First-principles data

RuPSe in P2₁/c by r²SCAN → volume 16 Å³/atom
YMnPt6 in P4/mmm by r²SCAN → electrons per atom (filled shells, Y 4d) 2.2, band centre from the Fermi level (filled shells, Y 4d) -3.40 eV, electrons per atom (filled shells, Mn 3d) 5.5, band centre from the Fermi level (filled shells, Mn 3d) -2.85 eV, electrons per atom (filled shells, Pt 5d) 9.0, band centre from the Fermi level (filled shells, Pt 5d) -3.22 eV
AgCu₂PSe₄ in I-42m by r²SCAN with spin–orbit coupling (remark: The undoped crystal's own electrons and holes change the coefficient by 10 μV/K or more up to 10¹⁸ per cm³ at 600 K and up to 10¹⁹ at 900 K, and the second set's often at heavier doping and lower temperature too. Those values, of which some even have their sign reversed, hang on the gap, and on giving electrons and holes the same relaxation time. r2SCAN usually makes a gap too narrow. HSE06 gives these bands a gap of 1.22 eV) → undoped conductivity over relaxation time (a, 300 K) 5e-05 ×10¹⁸ per Ω m s, undoped conductivity over relaxation time (a, 600 K) 0.025 ×10¹⁸ per Ω m s, undoped conductivity over relaxation time (a, 900 K) 0.26 ×10¹⁸ per Ω m s, undoped conductivity over relaxation time (c, 300 K) 6.6e-05 ×10¹⁸ per Ω m s, undoped conductivity over relaxation time (c, 600 K) 0.030 ×10¹⁸ per Ω m s, undoped conductivity over relaxation time (c, 900 K) 0.27 ×10¹⁸ per Ω m s
Cs3Ca2I2Br5 in I4/mmm by r²SCAN+rVV10 → mean Bader basin volume (Cs) 40.8 Å³, mean Bader basin volume (Ca) 13.4 Å³, mean Bader basin volume (I) 60.7 Å³, mean Bader basin volume (Br) 40.6 Å³
matlockite-type BaBrF in P4/nmm, at 300 K by r²SCAN+rVV10 → frequency below which heat is carried in 100 nm grains (50%) 63 cm-1, frequency below which heat is carried in 100 nm grains (90%) 110 cm-1
LaMoO4 in C2/c by r²SCAN+U shifted to the HSE06 gap → refractive index at long wavelengths 2.25, electronic permittivity 5.05, refractive index at 589 nm 2.38, birefringence at long wavelengths 0.097, birefringence at 589 nm 0.074, onset of direct absorption at 1 per μm 2.16 eV
L12 Ti3Al in Pm-3m, (110) surface, ending in 2 Ti over TiAl and, on the other side, ending in TiAl over 2 Ti by r²SCAN → mean surface energy 2.20 J/m², mean tensile surface stress averaged over directions 1.2 N/m
β-germanium telluride, P = 2 GPa by HSE06 → volume 26 Å³/atom [measured: GeTe (Fm-3m) at ambient pressure: volume 26.81 Å³/atom (diffraction)]